Calculated properties

crystal; space group; case; theory; remark; result; observed
Ca₃Zn₄; Immm, no. 71; -; r2SCAN; -; "shear modulus 13.5 GPa; Young's modulus 36.0 GPa; Poisson ratio 0.34; density 3.73 g/cm³; hydrostatic bulk modulus 34.5 GPa; universal anisotropy index 2.4"; -
Sc₂ZrIn (100) surface; I4/mmm, no. 139; film 6.6 angstroms in thickness; r2SCAN; -; work function 3.38 eV; -
BaBi₄Sn₄O₁₅; Cmc2₁, no. 36; -; r2SCAN; -; "density 8.14 g/cm³; energy above competing phases 68 meV/atom; cohesive energy 4.49 eV/atom"; -
CaMnInBr₅; C2/c, no. 15; -; r2SCAN+U+rVV10; -; "energy above hull 63 meV/atom; density 3.77 g/cm³"; -
cesium cyanide; Pmmn, no. 59; -; vdW-DF3-opt1; -; volume 29.3 Å³ per atom; -
La₂Ag₃ZnAl₄; P4̄m2, no. 115; -; r2SCAN; -; volume 21.1 Å³ per atom; -
Ba₂MgB₂S₆; R3̄m, no. 166; -; r2SCAN; -; "electron mass (in the ab plane) 0.42 m_e; electron mass (along c) 0.55 m_e"; -
gadolinium metaborate; P1̄, no. 2; -; HSE06; -; "calculated least direct gap 7.46 eV; density 4.05 g/cm³; energy above competing phases 38 meV/atom"; -
Sr2RhSbO6; P21/c; O vacancy, site 4e at 0.25 0.72 0.46, in the growth that favours it most; r2SCAN with HSE06 band edges; further charges may be stable; "formation energy with Fermi level at valence band top (charge 0) 2.01 eV; formation energy with Fermi level at valence band top (charge -1) 3.73 eV; formation energy with Fermi level at valence band top (charge -2) 6.37 eV"; -
C14H20ClIrN2S; P-1; -; r2SCAN+rVV10 shifted to the HSE06 gap; -; "refractive index at long wavelengths 1.89; electronic permittivity 3.56; refractive index at 589 nm 1.96; birefringence at long wavelengths 0.314; birefringence at 589 nm 0.371; Abbe number 15"; -
Al-Ba-Si-Sr-O glass (cation ratio Al:Ba:Si:Sr = 54:25:16:5); -; -; r2SCAN+rVV10; "a learned potential made the glass; this method failed its lab check; its conductivities tend to be low"; "Allen-Feldman thermal conductivity (100 K) 0.349 W/(m K); Allen-Feldman thermal conductivity (150 K) 0.481 W/(m K); Allen-Feldman thermal conductivity (200 K) 0.574 W/(m K); Allen-Feldman thermal conductivity (250 K) 0.640 W/(m K); Allen-Feldman thermal conductivity (400 K) 0.749 W/(m K); Allen-Feldman thermal conductivity (500 K) 0.785 W/(m K)"; -
Cr; Pm-3n; -; r2SCAN; -; calculated band gap 0.00 eV; Cr (Im-3m): band gap = 0 eV (a metal, no gap)